Computed values

Sc2IrSn [P4/mmm] / r2SCAN meta-GGA / volume 19.7 Å³ per atom
LiSn32Te32 [No. 215], nonmagnetic calculation / r²SCAN+rVV10 / volume 31.5 Å³ per atom
LaGa4Al2 [No. 71] / r2SCAN meta-GGA / volume 20.3 Å³ per atom
MoO2 [Fm-3m] / r2SCAN meta-GGA / volume 9.9 Å³ per atom; vs expt.: MoO2 (P21/c): volume 10.83 Å³/atom (diffraction)
ilmenite-type magnesium metastannate [No. 148] / HSE06 hybrid DFT / volume 11.2 Å³ per atom
Mn2ZrGe4O12 [No. 125] / r²SCAN+U / volume 12.0 Å³ per atom
Ti4Ta4SiGe3 [Amm2], +2.4% biaxial strain in the (100) plane / HSE03 / volume 17.5 Å³ per atom
Ru3Pt [No. 139] / PET-OMat-S (machine-learned potential) / volume 14.2 Å³ per atom
LaCr3As3 [No. 129] / r²SCAN+rVV10 / volume 20.7 Å³ per atom
InGa3O6 [No. 15] / r2SCAN meta-GGA / volume 11.4 Å³ per atom
Hf2ZnIn [No. 123] / r2SCAN meta-GGA / volume 19.6 Å³ per atom
LiMn2O2(SO4)2 [No. 1] / r²SCAN+U / volume 11.5 Å³ per atom
AgGe2Te3 [No. 71] / r²SCAN+rVV10 / volume 25.2 Å³ per atom
C9H27Si3Sn [No. 155] / r²SCAN+rVV10 / volume 11.4 Å³ per atom
SrCa2Ag2Sn2 [R-3m] / r2SCAN meta-GGA / volume 28.6 Å³ per atom
germanium(II) sulfide [No. 160] / r²SCAN+rVV10 / volume 20.6 Å³ per atom; vs expt.: GeS (Pnma): volume 20.48 Å³/atom (diffraction)
HfZrSeS5 [No. 6] / r2SCAN meta-GGA / volume 22.1 Å³ per atom
beta-antimony(III,V) oxide / DFT (PBEsol) / volume 12.8 Å³ per atom; vs expt.: volume 12.66 Å³/atom (diffraction)
InBi3 [P-3m1] / r²SCAN+rVV10 / volume 34.7 Å³ per atom
SrZn2AlGe [I4mm] / PBEsol+D3(BJ) / volume 19.1 Å³ per atom
AgAuCdSiS4 [No. 82] / MACE-MPA-0 (machine-learned potential) / volume 22.7 Å³ per atom
Sr2CaAl2Sb4 [No. 12] / r²SCAN+rVV10 / volume 30.2 Å³ per atom
Sc3RuGa2Al2Zn [Amm2] / HISS / volume 17.5 Å³ per atom
EuLuCuS3 [No. 63] / r2SCAN meta-GGA / volume 20.5 Å³ per atom